Calculated properties

| Formula | Symmetry | System | experimental value | Method | Remark | Result |
|---|---|---|---|---|---|---|
| Mn3CrO8 | R-3m | - | - | r²SCAN+U+rVV10 | - | volume per atom 10.5 Å^3/atom |
| cubic YRhZn4 | F-43m, No. 216 | - | - | r²SCAN shifted to the HSE06 gap | - | direct contribution to the absorption coefficient at 589 nm 82 per μm; ideal PCE at 0.5 μm absorber thickness (direct transitions only) 8.2 % |
| monoclinic fergusonite LuNbO4 | - | - | - | MACE-MPA-0 (machine-learned potential) | - | volume per atom 12.2 Å^3/atom |
| hexagonal IrAl6Si2 | P-62m, No. 189 | - | - | r²SCAN | - | Drude plasma frequency 5.26 eV; RMS Fermi velocity 9.98 ×10⁵ m/s; ρ0 × λ 18.4 ×10⁻¹⁶ Ω m²; minimum plasma frequency 4.29 eV; ħω_p (max) 6.79 eV; ρ0λ along the best axis 11.5 ×10⁻¹⁶ Ω m² |
| monoclinic Ca4AgIn | P21/m, No. 11 | - | - | r²SCAN | - | g(EF) 0.67 per eV per atom |
| orthorhombic AgCd2GaS4 | Pmn21, No. 31 | - | - | r²SCAN+rVV10 | - | G 18 GPa; Young's modulus E 48 GPa |
| (0001) trigonal Rb2KI2 surface | P3m1, No. 156 | - | - | r²SCAN+rVV10 | - | surface formation energy 0.15 J/m² |
| Cs2PdSe2 | Immm | - | - | r²SCAN | - | volume per atom 32.8 Å^3/atom |
| monoclinic Ca2AlVO6 | C2/m, No. 12 | - | - | r²SCAN | - | Fröhlich α (holes) 2.77; hole-polaron binding energy Eb 245 meV; hole effective mass including the polaron correction 3.5 mₑ; average LO phonon energy 85 meV |
| orthorhombic Ba3Pd2Zn3 | Cmcm, No. 63 | - | - | r²SCAN | - | Im ε_inter at ħω = 0.5 eV 72; Im ε_inter at ħω = 0.75 eV 42; Im ε_inter at ħω = 1 eV 32; Im ε_inter at ħω = 1.25 eV 27; Im ε_inter at ħω = 1.5 eV 20; Im ε_inter at ħω = 2 eV 12 |
| TmPdGa2 | Cmcm | - | - | r²SCAN | - | Ga quadrupolar coupling constant CQ (absolute value) 15.9 MHz; frequency of the uppermost Ga NQR line 8.03 MHz |
| tetragonal In2TeSe4 | I4/m, No. 87 | arsenic dopant on a tellurium site, in the growth that favours it most | - | r²SCAN+rVV10 with HSE06 band edges | - | defect formation energy ΔHD,q (q = +1, EF = EV) 0.42 eV; defect formation energy ΔHD,q (q = 0, EF = EV) 1.05 eV; defect formation energy ΔHD,q (q = -1, EF = EV) 2.54 eV |
| monoclinic Cu2ZrSe2S | C2/m, No. 12 | - | - | r²SCAN | - | E above hull 0.0 meV atom⁻¹; atomization energy per atom 4.52 eV/atom; density 5.50 g/cc |
| monoclinic AgZnPO4 | P21, No. 4 | native silver interstitial, in equilibrium with the phases into which the crystal would decompose | - | r²SCAN with HSE06 band edges | - | defect formation energy ΔHD,q (q = +1, EF = EV) -0.88 eV; defect formation energy ΔHD,q (q = -1, EF = EV) 5.15 eV |
| orthorhombic Fe5CuAl6 | Cmmm, No. 65 | - | - | r²SCAN | - | net magnetic moment μ 0.26 Bohr magnetons per atom |
| orthorhombic K4BaH6 | Cmcm, No. 63 | - | - | r²SCAN | - | closest K–H contact distance 2.60 Å; closest Ba–H contact distance 2.61 Å |
| monoclinic FeAsO4 | P21/c | - | - | r²SCAN+U | - | constant-volume specific heat capacity at 298 K 0.553 J/g·K |
| monoclinic Bi2InS4I | C2/m, No. 12 | +3% biaxial strain in the (001) plane | - | HSE06 | - | theoretical lowest direct band-gap energy E_dir 2.044 eV |
| tetragonal ZrSiS | P4/nmm, No. 129 | - | bulk modulus = 141 GPa (tetragonal PbFCl-type, high-pressure synchrotron XRD) | PET-OMAD-S (machine-learned potential) | - | K0 131 GPa |
| monoclinic BaWS4 | P21/c, No. 14 | - | - | r²SCAN+rVV10 | - | formation energy -1.26 eV/atom |
| orthorhombic ScTeSe2 | Cmcm, No. 63 | - | - | r²SCAN+D4 | - | sliding barrier ΔE_slide 2.70 meV Å⁻²; interlayer sliding barrier (at the harder gap if there are two) 2.70 meV Å⁻² |
| crystalline Mo3Ni/amorphous Al2O3 | - | - | - | r²SCAN | a learned potential made the glass; this method failed its lab check | effective metal work function 4.104 eV |
| monoclinic Al4TiO8 | C2/m, No. 12 | holes | - | r²SCAN with spin–orbit coupling | The holes are so heavy that they may hop rather than move in bands, which the calculation assumes | S at carrier concentration 1e+18 cm⁻³ and T = 300 K 742 μV K⁻¹; S at carrier concentration 1e+19 cm⁻³ and T = 300 K 543 μV K⁻¹; S at carrier concentration 1e+20 cm⁻³ and T = 300 K 346 μV K⁻¹; S at carrier concentration 1e+21 cm⁻³ and T = 300 K 154 μV K⁻¹ |
| rhombohedral GaAl3O6 | R-3, No. 148 | Ga 2p3/2 core level | - | HSE06 | - | VBM-referenced binding energy (BE) 1111.81 eV |